Within r²SCAN, SrGe$_{2}$O$_{5}$ (P$\bar{1}$) is found to have a Pugh's ductility index (B/G) of 2.10, a longitudinal wave velocity of 6.07 km s⁻¹, a S-wave velocity V$_{S}$ of 3.28 km s⁻¹, a mean acoustic wave velocity of 3.66 km s⁻¹, a Debye characteristic temperature of 476 K and a κ$_{ph}$,min of 1.3 W/(m K).
Within r²SCAN, CsKMo$_{3}$O$_{10}$ (P$\bar{1}$) is found to have a Pugh's ductility index (B/G) of 2.06, a longitudinal wave velocity of 3.02 km s⁻¹, a S-wave velocity V$_{S}$ of 1.64 km s⁻¹, a mean acoustic wave velocity of 1.83 km s⁻¹, a Debye characteristic temperature of 212 K and a κ$_{ph}$,min of 0.53 W/(m K).
Within r2SCAN+rVV10, SnSiO3 (R-3) is found to have a Pugh's ductility index (B/G) of 1.20, a longitudinal wave velocity of 4.86 km s⁻¹, a S-wave velocity V$_{S}$ of 3.06 km s⁻¹, a mean acoustic wave velocity of 3.36 km s⁻¹, a Debye characteristic temperature of 423 K and a κ$_{ph}$,min of 1.1 W/(m K).
Within r²SCAN, ordered YIn$_{0.5}$Al$_{0.5}$ (P4/mmm) (remark: metallic, and in good metals electrons carry most of the heat) is found to have a Pugh's ductility index (B/G) of 2.17, a longitudinal wave velocity of 4.40 km s⁻¹, a S-wave velocity V$_{S}$ of 2.35 km s⁻¹, a mean acoustic wave velocity of 2.63 km s⁻¹, a Debye characteristic temperature of 268 K and a κ$_{ph}$,min of 0.59 W/(m K).
Within r²SCAN, BiPdSbO$_{6}$ (P312) is found to have a Pugh's ductility index (B/G) of 2.35, a longitudinal wave velocity of 5.64 km s⁻¹, a S-wave velocity V$_{S}$ of 2.94 km s⁻¹, a mean acoustic wave velocity of 3.29 km s⁻¹, a Debye characteristic temperature of 414 K and a κ$_{ph}$,min of 1.1 W/(m K).
Within r²SCAN, Ca2MgPd4P3 (P-4m2) (remark: metallic, and in good metals electrons carry most of the heat) is found to have a Pugh's ductility index (B/G) of 3.03, a longitudinal wave velocity of 5.08 km s⁻¹, a S-wave velocity V$_{S}$ of 2.43 km s⁻¹, a mean acoustic wave velocity of 2.74 km s⁻¹, a Debye characteristic temperature of 313 K and a κ$_{ph}$,min of 0.82 W/(m K).
Within r2SCAN+rVV10, SrCaMgSbAs (Cmc2$_{1}$) is found to have a Pugh's ductility index (B/G) of 1.58, a longitudinal wave velocity of 4.42 km s⁻¹, a S-wave velocity V$_{S}$ of 2.59 km s⁻¹, a mean acoustic wave velocity of 2.87 km s⁻¹, a Debye characteristic temperature of 278 K and a κ$_{ph}$,min of 0.56 W/(m K).
Ba2ScO3Cl (P4/nmm) was studied in r²SCAN, where its Pugh's ductility index (B/G) equals 1.82, its longitudinal wave velocity equals 4.94 km s⁻¹, its S-wave velocity V$_{S}$ equals 2.78 km s⁻¹, its mean acoustic wave velocity equals 3.09 km s⁻¹, its Debye characteristic temperature equals 347 K and its κ$_{ph}$,min equals 0.83 W/(m K).
Within r2SCAN+rVV10, Zr$_{2}$TaSe$_{6}$ (C2/m) (remark: metallic, and in good metals electrons carry most of the heat) is found to have a Pugh's ductility index (B/G) of 1.87, a longitudinal wave velocity of 3.17 km s⁻¹, a S-wave velocity V$_{S}$ of 1.77 km s⁻¹, a mean acoustic wave velocity of 1.97 km s⁻¹, a Debye characteristic temperature of 201 K and a κ$_{ph}$,min of 0.44 W/(m K).
alpha-CrPO4-type SrCo$_{2}$Fe(PO$_{4}$)$_{3}$ was studied in r2SCAN+U, where its Pugh's ductility index (B/G) equals 1.97, its longitudinal wave velocity equals 7.03 km s⁻¹, its S-wave velocity V$_{S}$ equals 3.86 km s⁻¹, its mean acoustic wave velocity equals 4.31 km s⁻¹, its Debye characteristic temperature equals 561 K and its κ$_{ph}$,min equals 1.6 W/(m K).
Within r²SCAN, MnCo5Al6 (Cmmm) (remark: metallic, and in good metals electrons carry most of the heat) is found to have a Pugh's ductility index (B/G) of 1.63, a longitudinal wave velocity of 7.01 km s⁻¹, a S-wave velocity V$_{S}$ of 4.07 km s⁻¹, a mean acoustic wave velocity of 4.52 km s⁻¹, a Debye characteristic temperature of 591 K and a κ$_{ph}$,min of 1.6 W/(m K).
Within r2SCAN+rVV10, C$_{9}$H$_{10}$Br$_{2}$N$_{2}$O$_{3}$ (P$\bar{1}$) is found to have a Pugh's ductility index (B/G) of 2.97, a longitudinal wave velocity of 2.93 km s⁻¹, a S-wave velocity V$_{S}$ of 1.41 km s⁻¹, a mean acoustic wave velocity of 1.59 km s⁻¹, a Debye characteristic temperature of 213 K and a κ$_{ph}$,min of 0.65 W/(m K).
Within r2SCAN+rVV10, Ba$_{2}$MgIn$_{2}$Bi$_{4}$ (C2/m) (remark: metallic, and in good metals electrons carry most of the heat) is found to have a Pugh's ductility index (B/G) of 2.23, a longitudinal wave velocity of 2.65 km s⁻¹, a S-wave velocity V$_{S}$ of 1.40 km s⁻¹, a mean acoustic wave velocity of 1.57 km s⁻¹, a Debye characteristic temperature of 145 K and a κ$_{ph}$,min of 0.29 W/(m K).
Within r²SCAN, ScZrRhZn (P4mm) (remark: metallic, and in good metals electrons carry most of the heat) is found to have a Pugh's ductility index (B/G) of 3.14, a longitudinal wave velocity of 4.89 km s⁻¹, a S-wave velocity V$_{S}$ of 2.31 km s⁻¹, a mean acoustic wave velocity of 2.60 km s⁻¹, a Debye characteristic temperature of 297 K and a κ$_{ph}$,min of 0.78 W/(m K).
Within r²SCAN, Ti$_{2}$Ir$_{6}$B (Fm$\bar{3}$m) (remark: metallic, and in good metals electrons carry most of the heat) is found to have a Pugh's ductility index (B/G) of 1.84, a longitudinal wave velocity of 5.60 km s⁻¹, a S-wave velocity V$_{S}$ of 3.14 km s⁻¹, a mean acoustic wave velocity of 3.50 km s⁻¹, a Debye characteristic temperature of 435 K and a κ$_{ph}$,min of 1.2 W/(m K).
Mg$_{2}$Au$_{3}$Al (Cmmm) was studied in r²SCAN (remark: metallic, and in good metals electrons carry most of the heat), where its Pugh's ductility index (B/G) equals 3.10, its longitudinal wave velocity equals 3.69 km s⁻¹, its S-wave velocity V$_{S}$ equals 1.75 km s⁻¹, its mean acoustic wave velocity equals 1.97 km s⁻¹, its Debye characteristic temperature equals 228 K and its κ$_{ph}$,min equals 0.61 W/(m K).
La$_{4}$AgAl$_{3}$ (P4/mmm) was studied in r²SCAN (remark: metallic, and in good metals electrons carry most of the heat), where its Pugh's ductility index (B/G) equals 2.39, its longitudinal wave velocity equals 3.75 km s⁻¹, its S-wave velocity V$_{S}$ equals 1.95 km s⁻¹, its mean acoustic wave velocity equals 2.18 km s⁻¹, its Debye characteristic temperature equals 214 K and its κ$_{ph}$,min equals 0.47 W/(m K).
C$_{6}$H$_{12}$Br$_{2}$N$_{4}$NiO$_{2}$ (P2$_{1}$/c) was studied in r2SCAN+rVV10, where its Pugh's ductility index (B/G) equals 2.61, its longitudinal wave velocity equals 3.27 km s⁻¹, its S-wave velocity V$_{S}$ equals 1.65 km s⁻¹, its mean acoustic wave velocity equals 1.85 km s⁻¹, its Debye characteristic temperature equals 248 K and its κ$_{ph}$,min equals 0.74 W/(m K).
wurtzstannite CZTS was studied in r²SCAN, where its Pugh's ductility index (B/G) equals 2.40, its longitudinal wave velocity equals 5.08 km s⁻¹, its S-wave velocity V$_{S}$ equals 2.63 km s⁻¹, its mean acoustic wave velocity equals 2.94 km s⁻¹, its Debye characteristic temperature equals 324 K and its κ$_{ph}$,min equals 0.79 W/(m K). Experiment gives Cu2ZnSnS4 (I-4) a Debye temperature of 302 K (single crystal, calorimetric, heat capacity below 7 K).
P2Se7 (P-1) was studied in r2SCAN+rVV10, where its Pugh's ductility index (B/G) equals 1.62, its longitudinal wave velocity equals 2.52 km s⁻¹, its S-wave velocity V$_{S}$ equals 1.46 km s⁻¹, its mean acoustic wave velocity equals 1.62 km s⁻¹, its Debye characteristic temperature equals 161 K and its κ$_{ph}$,min equals 0.34 W/(m K).
Within r²SCAN, ZrRhPdZn (I$\bar{4}$m2) (remark: metallic, and in good metals electrons carry most of the heat) is found to have a Pugh's ductility index (B/G) of 2.85, a longitudinal wave velocity of 5.14 km s⁻¹, a S-wave velocity V$_{S}$ of 2.51 km s⁻¹, a mean acoustic wave velocity of 2.82 km s⁻¹, a Debye characteristic temperature of 336 K and a κ$_{ph}$,min of 0.90 W/(m K).
Within r²SCAN, La2Ni3Zn (Fmmm) (remark: metallic, and in good metals electrons carry most of the heat) is found to have a Pugh's ductility index (B/G) of 7.30, a longitudinal wave velocity of 3.67 km s⁻¹, a S-wave velocity V$_{S}$ of 1.25 km s⁻¹, a mean acoustic wave velocity of 1.42 km s⁻¹, a Debye characteristic temperature of 156 K and a κ$_{ph}$,min of 0.47 W/(m K).
Within r²SCAN, AgTi$_{2}$S$_{4}$ (Fd$\bar{3}$m) (remark: metallic, and in good metals electrons carry most of the heat) is found to have a Pugh's ductility index (B/G) of 3.45, a longitudinal wave velocity of 5.48 km s⁻¹, a S-wave velocity V$_{S}$ of 2.50 km s⁻¹, a mean acoustic wave velocity of 2.82 km s⁻¹, a Debye characteristic temperature of 312 K and a κ$_{ph}$,min of 0.80 W/(m K).
Within r²SCAN, NpRu$_{2}$Si$_{2}$ (I4/mmm) (remark: metallic, and in good metals electrons carry most of the heat) is found to have a Pugh's ductility index (B/G) of 1.76, a longitudinal wave velocity of 5.21 km s⁻¹, a S-wave velocity V$_{S}$ of 2.96 km s⁻¹, a mean acoustic wave velocity of 3.29 km s⁻¹, a Debye characteristic temperature of 382 K and a κ$_{ph}$,min of 0.94 W/(m K).
Within r²SCAN, PtZnBi (F$\bar{4}$3m) (remark: metallic, and in good metals electrons carry most of the heat) is found to have a Pugh's ductility index (B/G) of 4.59, a longitudinal wave velocity of 3.35 km s⁻¹, a S-wave velocity V$_{S}$ of 1.37 km s⁻¹, a mean acoustic wave velocity of 1.56 km s⁻¹, a Debye characteristic temperature of 167 K and a κ$_{ph}$,min of 0.44 W/(m K).
ScIrGa$_{3}$ (Pm$\bar{3}$m) was studied in r²SCAN (remark: metallic, and in good metals electrons carry most of the heat), where its Pugh's ductility index (B/G) equals 2.31, its longitudinal wave velocity equals 4.86 km s⁻¹, its S-wave velocity V$_{S}$ equals 2.55 km s⁻¹, its mean acoustic wave velocity equals 2.85 km s⁻¹, its Debye characteristic temperature equals 336 K and its κ$_{ph}$,min equals 0.87 W/(m K).
Ag2AuSb (P4/mmm) was studied in r²SCAN (remark: metallic, and in good metals electrons carry most of the heat), where its Pugh's ductility index (B/G) equals 5.90, its longitudinal wave velocity equals 3.23 km s⁻¹, its S-wave velocity V$_{S}$ equals 1.20 km s⁻¹, its mean acoustic wave velocity equals 1.36 km s⁻¹, its Debye characteristic temperature equals 151 K and its κ$_{ph}$,min equals 0.44 W/(m K).
Within r²SCAN, Sc$_{2}$Ti$_{4}$Al$_{3}$N$_{3}$ (C2/c) (remark: metallic, and in good metals electrons carry most of the heat) is found to have a Pugh's ductility index (B/G) of 1.33, a longitudinal wave velocity of 8.50 km s⁻¹, a S-wave velocity V$_{S}$ of 5.21 km s⁻¹, a mean acoustic wave velocity of 5.75 km s⁻¹, a Debye characteristic temperature of 711 K and a κ$_{ph}$,min of 1.8 W/(m K).
Within r²SCAN, Ru$_{3}$CuGa$_{4}$ (Pmmm) (remark: metallic, and in good metals electrons carry most of the heat) is found to have a Pugh's ductility index (B/G) of 2.21, a longitudinal wave velocity of 5.54 km s⁻¹, a S-wave velocity V$_{S}$ of 2.95 km s⁻¹, a mean acoustic wave velocity of 3.29 km s⁻¹, a Debye characteristic temperature of 412 K and a κ$_{ph}$,min of 1.1 W/(m K).
Within r²SCAN, PdZr2S4 (Cm) is found to have a Pugh's ductility index (B/G) of 2.40, a longitudinal wave velocity of 4.66 km s⁻¹, a S-wave velocity V$_{S}$ of 2.41 km s⁻¹, a mean acoustic wave velocity of 2.70 km s⁻¹, a Debye characteristic temperature of 290 K and a κ$_{ph}$,min of 0.69 W/(m K).
NbAu2Zn (P4/mmm) was studied in r²SCAN (remark: metallic, and in good metals electrons carry most of the heat), where its Pugh's ductility index (B/G) equals 3.29, its longitudinal wave velocity equals 4.03 km s⁻¹, its S-wave velocity V$_{S}$ equals 1.87 km s⁻¹, its mean acoustic wave velocity equals 2.11 km s⁻¹, its Debye characteristic temperature equals 247 K and its κ$_{ph}$,min equals 0.67 W/(m K).
Ta$_{5}$Ga$_{3}$ (I4/mcm) was studied in r²SCAN (remark: metallic, and in good metals electrons carry most of the heat), where its Pugh's ductility index (B/G) equals 2.09, its longitudinal wave velocity equals 4.80 km s⁻¹, its S-wave velocity V$_{S}$ equals 2.59 km s⁻¹, its mean acoustic wave velocity equals 2.89 km s⁻¹, its Debye characteristic temperature equals 338 K and its κ$_{ph}$,min equals 0.85 W/(m K).